Calculated properties

Zn2LaAuTe4 (P2/m), at 3 GPa / DFT-HSE06 / computed band gap 0.00 eV
COSe (R3m, no. 160), under biaxial strain of +3% in the (10-10) plane / HSE06+D3 / volume 26.8 Å³ per atom
ordered Mg0.25Cd0.5Zn0.25Se (I-4, no. 82) / r2SCAN+rVV10 and r2SCAN / electron Frohlich coupling 0.495 / electron polaron binding 14 meV / electron polaron mass 0.15 m_e / hole Frohlich coupling 1.17 / hole polaron binding 34 meV / hole polaron mass 1.0 m_e
W2NiB2 (P4/mbm, no. 127) / DFT-r2SCAN / unscreened plasma energy of free electrons 4.48 eV / least unscreened plasma energy over polarisations 4.37 eV / sunlight absorbed by an opaque piece 42 % / daylight through a 10 nm film 19 % / width of hyperbolic range 0.00 eV / mean interband ε2 from 800 to 2500 nm 36
Al2SiTe (I-42d), Al vacancy, in the growth that favours it most / r2SCAN+rVV10 with HSE06 band edges / formation energy with Fermi level in mid gap 2.47 eV
FeUBr6 (C2/m, no. 12) / DFT-HSE06 / sizes of the largest moments within atomic spheres (Fe) 3.65 μB / sizes of the largest moments within atomic spheres (U) 1.93 μB
KBaB5O9 (P2_1/c, no. 14), evaluated at temperature T = 300 K / DFT-r2SCAN / frequency below which heat is carried in 100 nm grains (50%) 62 cm-1 / frequency below which heat is carried in 100 nm grains (90%) 581 cm-1
ordered Cd0.25Zn0.75Se (Amm2, no. 38), selenium on the cadmium site, growth conditions giving the lowest defect formation energy / r2SCAN+rVV10 with HSE06 band edges (remark: further charges may be stable) / formation energy with Fermi level at valence band top (charge +2) 0.75 eV / formation energy with Fermi level at valence band top (charge +1) 0.97 eV / formation energy with Fermi level at valence band top (charge 0) 1.49 eV / formation energy with Fermi level at valence band top (charge -1) 3.25 eV / formation energy with Fermi level at valence band top (charge -2) 4.91 eV
half-Heusler HoNiSb / DFT-r2SCAN / electronic permittivity 16.7 / ionic permittivity 2.96 / refractive index 4.09 / birefringence 0.000 / reflectance below the gap 0.368 / electronic polarisability 12.5 Å³ per formula unit
BaSrBiSbO6 (F-43m, no. 216) / DFT-r2SCAN / volume 15.5 Å³ per atom
Li2In2TeS3 (C2) / r2SCAN+rVV10 / energy above hull 20 meV/atom / cohesive energy 3.54 eV/atom / density 3.93 g/cm³ / formation energy with spin-orbit coupling -1.008 eV/atom
Ca5LaN4 (C2/m, no. 12) / DFT-r2SCAN / elastic constant (C11) 121 GPa / elastic constant (C12) 34.5 GPa / elastic constant (C13) 28.3 GPa / elastic constant (C22) 140 GPa / elastic constant (C23) 26.5 GPa / elastic constant (C33) 106 GPa
CaGeI4 (C2/m, no. 12) / r2SCAN+rVV10 / mean electron mass 0.42 electron masses
KIO4 (I4_1/a, no. 88) / DFT-r2SCAN / highest polar longitudinal frequency 884 cm-1
NiTe2 contact to WSi2N4 monolayer / r2SCAN+rVV10 with HSE06 band edges (remark: this method failed a lab check: a barrier's change between two contacts, against spectra) / electron barrier 1.58 eV / hole barrier 1.11 eV
RbVN2 (Fd-3m, no. 227) / SCAN+rVV10 / volume 17.4 Å³ per atom
amorphous C78H22 at 1.914 g/cm³ / r2SCAN+rVV10 (remark: a learned potential made the glass) / Young's modulus 177.931 GPa / mean coordination 3.115 / mean bond length 1.440 Å / formation energy 0.353 eV/atom / pressure -0.087 GPa
Cs6UO6 (R-3, no. 148) / r2SCAN+SOC / valence spin splitting 0.00 meV / valence spin splitting coefficient α 0.00 eV Å / conduction spin splitting 0.00 meV / conduction spin splitting coefficient α 0.00 eV Å
Rh2O3(II)-type In2O3, magnesium on the indium site, growth conditions giving the lowest defect formation energy / r2SCAN with HSE06 band edges / formation energy with Fermi level in mid gap 1.69 eV
B3P2As (P3m1, no. 156), (11-20) slab, 9.8-Å-thick slab / PET-OMat-S (machine-learned potential) / surface energy 1.66 J/m²
La6GaSi2 (Immm, no. 71) / DFT-r2SCAN / colour CIELAB (L*) 80 / colour CIELAB (a*) -1 / colour CIELAB (b*) 2 / colour CIELAB (C*) 2
K2U2VSe6 (C2/m) / r2SCAN+rVV10 / net moment 0.64 μB per atom
ilmenite-type CoTiO3 / vdW-DF2 / spin moment of Co 2.44 μB [lab value: ordered moment = 3.08 μB (ilmenite, for Co, 1.5 K, neutron powder diffraction)]
Ag3Zn3Ga (P-1, no. 2) / DFT-r2SCAN / states at the Fermi level per eV per atom of its element (Ag 4d) 0.031 / states at the Fermi level per eV per atom of its element (Zn 3d) 0.005 / states at the Fermi level per eV per atom of its element (Ga 4s) 0.065 / states at the Fermi level per eV per atom of its element (Ga 4p) 0.30
NiRhTaO6 (P4_2nm, no. 102) / r2SCAN+U / net moment 0.00 μB per atom
KAc(CN2)2 (I422, no. 97) / DFT-r2SCAN / distance to the next valence band 0.10 eV
La3MgO (Pm-3m, no. 221), (211) slab / r2SCAN+rVV10 / surface energy 1.13 J/m²
MgGa6Al (P4/mmm, no. 123), at p = 5 GPa / DFT-HSE06 / volume 16.7 Å³ per atom
Pr2Zn3Ge6 (Cmcm) / the Hubbard-I limit (on PBEsol, with multiplets scaled to measurement) / f ion's valence in the Hubbard-I limit 3 / energy to bring an electron from the filled bands into the f shell, in the Hubbard-I limit 2.4 eV
Ca2HfSnO6 (P2_1/c, no. 14) / DFT-r2SCAN / computed band gap 5.10 eV
Tl2Hg4AlCl9 (P1, no. 1) / HSEsol (remark: without LO-TO splitting) / top optical phonon 521 cm⁻¹
AgTcF5 (C2/c, no. 15) / DFT-r2SCAN / distance to the next valence band of its spin 0.11 eV